r2SCAN gives Ni4Co3Cr (space group No. 139) a Cr 3d PDOS at E_F (states/eV/Cr atom) of 1.19, a Co 3d PDOS at E_F (states/eV/Co atom) of 0.87 and a Ni 3d PDOS at E_F (states/eV/Ni atom) of 0.42.
r2SCAN with HSE06 band edges predicts that F at an interstitial site (F_i) in anatase TiO2 (space group No. 141) has an unpaired-electron count n_unp at a net charge of +3 of 0.00, an unpaired-electron count n_unp at a net charge of +2 of 1, an unpaired-electron count n_unp at a net charge of +1 of 0.00 and an unpaired-electron count n_unp at a net charge of -1 of 0.00.
r2SCAN predicts that a dilute Ru solute in pyrite-type SiP2 (space group Pa-3) (remark: it replaces Si) has a solution enthalpy at the solid solubility limit of 0.61 eV and a relaxation volume ΔV_rel of -0.5 Å³ per solute atom.
r2SCAN gives Ag3SCl (space group No. 4) a b-axis electron effective mass of 0.22 m₀, an effective mass of electrons at an angle of 9° to the normal of the ab plane of 0.24 m₀ and an effective electron mass at 9° to the a direction of 0.47 m₀.
r2SCAN predicts that YLa2O3 (space group No. 164) (+2.4% biaxial strain in the (0001) plane) has a density of states N(E) averaged over approximately E_F ± 0.2 eV of 0.418 states/eV per atom, a strain energy of 9.545 meV atom⁻¹ and an average in-plane stress (σ_xx + σ_yy)/2 (tensile > 0) of 4.208 GPa.
HSE06 predicts that interstitial S in In2Se2S (space group I41md) has a (2+/0) transition level above the valence band of 0.18 eV, a (2+/0) transition level below the conduction band of 2.17 eV, a (0/2-) transition level above the valence band of 2.00 eV and a (0/2-) transition level below the conduction band of 0.35 eV.
DD-RSH-CAM predicts that Sb replacing Te (Sb_Te) in Ba2P2TeO9 (space group No. 2) has a (+/-) transition level above the valence band of 3.25 eV and a (+/-) transition level below the conduction band of 3.83 eV.
r2SCAN predicts that Bi9Si6O26 (space group P1) has a volume magnetization μ_0M of 0.020 T.
rigid-ion Morse (force field) gives alpha-PbO2-type SnO2 an average volume per atom of 11.8 Å³/atom. As measured, SnO2 (P42/mnm) has a volume of 11.92 Å³/atom (diffraction).
r2SCAN gives TiCrSb (space group Pnma) a net magnetic moment μ of 0.00 μB/atom.
r2SCAN gives Zn2Cd5Se3Te4 (space group No. 160) a unit cell dimension a of 4.417 Å, a lattice parameter c of 75.88 Å, a mass density of 5.595 g/cm3, a mean distance to the closest neighbouring atom of 2.660 Å, a shortest Te nearest-neighbour distance of 2.642 Å and a longest center-to-vertex distance in the Te coordination polyhedron of 2.837 Å.
r2SCAN+rVV10 gives tantalum silicon titanium oxide glass (Ta0.51Si0.26Ti0.23O2.255) (remark: a learned potential made the glass) an amorphous limit of thermal conductivity (Cahill–Pohl) at room temperature of 0.84 W m-1 K-1, a Cahill-Pohl minimum thermal conductivity at high temperature of 0.91 W m-1 K-1, a longitudinal sound velocity of 4.41 km s⁻¹ and a shear wave velocity of 2.45 km s⁻¹.
r2SCAN+rVV10 gives K2S (space group No. 194) an average partial charge on potassium by Bader partitioning of 0.77 e and an average partial charge on sulfur by Bader partitioning of -1.54 e.
HSE06 gives Fe2Na3SbO6 (space group No. 12) a calculated band gap of 2.24 eV.
HSE06 predicts that Co2SbBr8 (space group No. 12) has a calculated band gap of 0.51 eV.
r2SCAN predicts that Sc2AuAl2 (space group P4/mbm) has an Im ε_inter at ħω = 3 eV of 9.9 and an Im ε_inter at ħω = 5 eV of 11.
HSE06 predicts that RuNiBa2O6 (space group No. 194) has a largest unsigned sphere-projected magnetic moment among ruthenium sites of 1.49 μ_B, a largest unsigned sphere-projected magnetic moment among nickel sites of 1.43 μ_B and a largest unsigned sphere-projected magnetic moment among oxygen sites of 0.28 μ_B.
r2SCAN gives UFe2Ni (space group P4/mmm) a Ni 3d orbital occupancy per atom of 8.7 and an occupied Ni 3d band centre relative to E_F of -2.45 eV.
r2SCAN gives V2AlBiO8 (space group No. 164) an elastic stiffness C11 of 184 GPa, an elastic stiffness C12 of 98.8 GPa, an elastic stiffness C13 of 76.2 GPa, an elastic stiffness C33 of 192 GPa, an elastic stiffness C44 of 31.3 GPa and an elastic stiffness C14 of 7.9 GPa.
PBEsol gives Mg2SrSi2 (space group No. 139) a lowest Γ-point phonon frequency excluding acoustic modes (imaginary reported as negative) of 123.9 cm⁻¹, a phonon-limited in-plane resistivity ρ_ab at room temperature of 38.06 μΩ·cm, a c-axis ρ_e-ph at room temperature of 30.67 μΩ·cm, an electron-phonon coupling parameter of 0.308 and an electron mean free path λ (300 K) of 8.473 nm.
r2SCAN+rVV10 predicts that SnTlNa2Br6 (space group No. 146) has an average volume per atom of 32.2 Å³/atom.
r2SCAN + SOC predicts that Bi2AuTi6 (space group No. 189) has a magnetic anisotropy constant K of 0.12 MJ/m³ and a MCA energy of 0.063 meV per magnetic atom.
r2SCAN gives MnTa2 (space group No. 140) a shear modulus μ of 61 GPa and an elastic modulus of 165 GPa.
r2SCAN gives PbMg4SeTe4 (space group I4/mmm) (at 4 GPa) a lowest Γ-point phonon frequency excluding acoustic modes (imaginary reported as negative) of 34.41 cm⁻¹.